First-principles data

Task: estimate the PET-OMat-S (machine-learned potential) result for RuWCo2 [P2/m] (4 + 4 superlattice).
Answer: volume 12.6 A^3/atom

Task: estimate the r²SCAN result for Bi6ZnO8(SO4)2 [C2] (remark: signs depend on the cell's orientation).
Answer: electronic EO coefficient r32^el 0.22 pm/V, electronic EO coefficient r43^el 0.23 pm/V, electronic EO coefficient r22^el 0.21 pm/V, electronic EO coefficient r61^el -0.20 pm/V, electronic EO coefficient r52^el -0.06 pm/V and electronic EO coefficient r63^el -0.06 pm/V

Q: What does r²SCAN give for Tl2TmF5 [Immm]?
A: The volume is 19.8 A^3/atom.

Task: estimate the r2SCAN+rVV10 result for Cs2PdBrCl3 [Amm2].
Answer: energy separation between the two highest valence bands 0.02 eV

Q: What does r²SCAN give for Rh5Ir3O12 [R3]?
A: The rigidity modulus is 107 GPa and the Young's modulus E is 282 GPa.

Task: estimate the r²SCAN result for Fe2CoNiN [P4/mmm].
Answer: volume-normalized absorption cross section of a small nanosphere in water (400–700 nm) 16 μm²/μm³ and volume-normalized absorption cross section of a small nanosphere in water (700–1350 nm) 5.8 μm²/μm³

Q: What does HSE give for Al on Hf's site next to a vacancy of O in HfZrO4 [Pc] (an ordered alloy)?
A: The ε(2+/+) − Ev is 0.52 eV, the Ec − ε(2+/+) is 5.06 eV, the ε(+/0) − Ev is 4.16 eV, the Ec − ε(+/0) is 1.42 eV, the ε(0/-) − Ev is 4.30 eV and the Ec − ε(0/-) is 1.28 eV.

Q: What does r²SCAN give for Mg2Rh4AlGe [P4/mmm]?
A: The energy below which phonons contribute half of the electrical resistivity at 77 K is 19 meV.

In experiments on unstrained NiMn (Pm-3m), the volume is 13.23 Å³/atom (diffraction).
Q: What does r²SCAN give for B2 NiMn [Pm-3m] (uniaxial strain ε = +3% along [111])?
A: The volume is 12.7 A^3/atom.

Q: What does r2SCAN+rVV10 give for Rb2GdP2S7 [C2]?
A: The distance to the convex hull is 5 meV/atom, the cohesive energy (E_coh) is 4.09 eV/atom and the mass density is 3.13 g/cm³.

Q: What does r2SCAN+U give for Ca2CrWO6 [P-1]?
A: The distance to the convex hull is 41 meV/atom and the mass density is 5.98 g/cm³.

Q: What does HSE give for substitutional oxygen on the sulfur site (O_S) in SnS2 (tin disulfide) [R-3m] (multiplicity 6, Wyckoff letter c, fractional position 0, 0, 0.14) (remark: further charges may be stable)?
A: The ε(2+/0) − Ev is 0.04 eV and the Ec − ε(2+/0) is 2.22 eV.

Task: estimate the r²SCAN result for Ni2AuSn [Fm-3m].
Answer: 11 component of the elastic stiffness tensor in Voigt notation 175 GPa, 12 component of the elastic stiffness tensor in Voigt notation 164 GPa and 44 component of the elastic stiffness tensor in Voigt notation 70.6 GPa

Q: What does r²SCAN give for Ba2AgZn2 [C2/m]?
A: The plasma frequency is 2.61 eV, the RMS Fermi velocity is 3.22 ×10⁵ m/s, the resistivity–mean free path product (ρλ) is 25.3 ×10⁻¹⁶ Ω m², the minimum plasma frequency is 2.14 eV, the largest intraband plasma frequency is 2.92 eV and the ρλ along the most favorable axis is 21.7 ×10⁻¹⁶ Ω m².

Task: estimate the r²SCAN result for Y2Pt2In [P4/mbm].
Answer: phonon cutoff energy 24 meV

Q: What does HSE give for FrRb3S2 [P-4m2]?
A: The calculated band gap is 2.57 eV.